DFT results

crystal & symmetry & case & functional & electronic specific heat coefficient C$_{el}$/T [mJ/(mol K²)] & expt. \\
\hline
TaMo$_2$ & P4/nmm, tetragonal & - & PBEsol+DMFT & 2.940 & - \\
Y3CoZn2 & P4/mmm & at 2 GPa & PBEsol+DMFT & 18.090 & - \\
Ni$_2$PTe$_2$ & P6$_3$/mmc, hexagonal & - & PBEsol+DMFT & 7.250 & - \\
ScV$_2$Ga$_4$ & I4/mmm, tetragonal & - & PBEsol+DMFT & 11.207 & - \\
LaTiAgN & Cmcm, orthorhombic & in the LaZrAgN lattice & PBEsol+DMFT & 10.204 & - \\
NiCuIn & F$\bar{4}$3m, cubic & - & PBEsol+DMFT & 4.278 & - \\
FePSe4 & C2/m & - & PBEsol+DMFT & 48.000 & - \\
CsCrSO6 & P312 & on the lattice of CsMoSO6 & PBEsol+DMFT & 45.387 & - \\
Ru$_2$Co$_2$Ag & I4mm, tetragonal & - & PBEsol+DMFT & 26.190 & - \\
TiTaSTe$_3$ & P3m1, trigonal & - & PBEsol+DMFT & 10.806 & - \\
MoRh$_2$Co & Amm2, orthorhombic & - & PBEsol+DMFT & 15.396 & - \\
iron monoselenide (FeSe) & P6$_3$/mmc, hexagonal & - & PBEsol+DMFT & 47.04 & FeSe (P4/nmm): Sommerfeld coefficient 5.9 mJ/(mol K²) (roughly, in a field of 14 T, by heat capacity, on a single crystal) \\
Y$_2$PdZnAl$_4$ & Amm2, orthorhombic & - & PBEsol+DMFT & 6.592 & - \\
MgNi$_2$In$_4$ & R$\bar{3}$m, rhombohedral & - & PBEsol+DMFT & 8.624 & - \\
Sc$_4$FeTe & C2/c, monoclinic & - & PBEsol+DMFT & 10.944 & - \\
CaMgNiGa$_2$ & P4/mmm, tetragonal & under 6 GPa & PBEsol+DMFT & 5.920 & - \\
HfCrIr$_6$ & P4/mmm, tetragonal & - & PBEsol+DMFT & 16.352 & - \\
ZrTiPt$_2$Si$_2$ & Pmc2$_1$, orthorhombic & (010) facet, film thickness 14.9 Å & PBEsol+DMFT & 9.186 & - \\
TaRu$_3$O$_8$ & R$\bar{3}$, rhombohedral & - & PBEsol+DMFT & 121.4 & - \\
ScPd$_5$As & P4/mmm, tetragonal & - & PBEsol+DMFT & 4.648 & - \\
Ru$_8$Ag & I4/mmm, tetragonal & - & PBEsol+DMFT & 68.247 & - \\
LuCo & Cmcm, orthorhombic & - & PBEsol+DMFT & 4.506 & - \\
TiCo5Pt4 & P4/mmm & on the lattice of TiCo5Al4 & PBEsol+DMFT & 133.1 & - \\
ScPtNiSn & F$\bar{4}$3m, cubic & - & PBEsol+DMFT & 6.536 & - \\